{"formula": "LaSiF7", "sg": "P2_1/m", "xc": "r2SCAN", "first-neighbor distance r(Si–F) [Å]": 1.68, "first-neighbor distance r(La–F) [Å]": 2.35}
{"formula": "cubic pyrochlore calcium pyrotantalate", "case": "Na(Ca) defect, 1 out of 8", "xc": "HSE06", "theoretical width of the largest electronic gap close to EF [eV]": 2.915, "theoretical energy of the lowest unoccupied state relative to the highest occupied state [eV]": 0.982, "total spin moment per cell [Bohr magnetons]": 1, "largest on-site spin moment [Bohr magnetons]": 0.395}
{"formula": "Mg3Pt2", "sg": "Immm", "xc": "r2SCAN", "C_abs/V of a small sphere in water (400–700 nm) [μm²/μm³]": 19, "C_abs/V of a small sphere in water (700–1350 nm) [μm²/μm³]": 7.7}
{"formula": "cobalt phosphoselenide (CoPSe)", "sg": "P2_13", "xc": "LDA", "frequency of the lowest Γ-point optical mode (negative values denote imaginary frequencies) [cm^-1]": 163.2}
{"formula": "YScIr2Ge4", "sg": "Immm", "xc": "r2SCAN", "density of states at the Fermi level with spin-orbit coupling [per eV per atom]": 0.33}
{"formula": "Na3AuS2", "sg": "R-3c", "xc": "r2SCAN", "volume [Å³/atom]": 23.1, "experiment": "volume 23.31 Å³/atom (diffraction)"}
{"formula": "ZnAl5S8", "sg": "F-43m", "xc": "r2SCAN", "C_abs/V of a small sphere in water (400–700 nm) [μm²/μm³]": 2.2, "C_abs/V of a small sphere in water (700–1350 nm) [μm²/μm³]": 22}
{"formula": "LaY3Se4", "sg": "P63/mmc", "xc": "r2SCAN+rVV10", "volume [Å³/atom]": 24.8}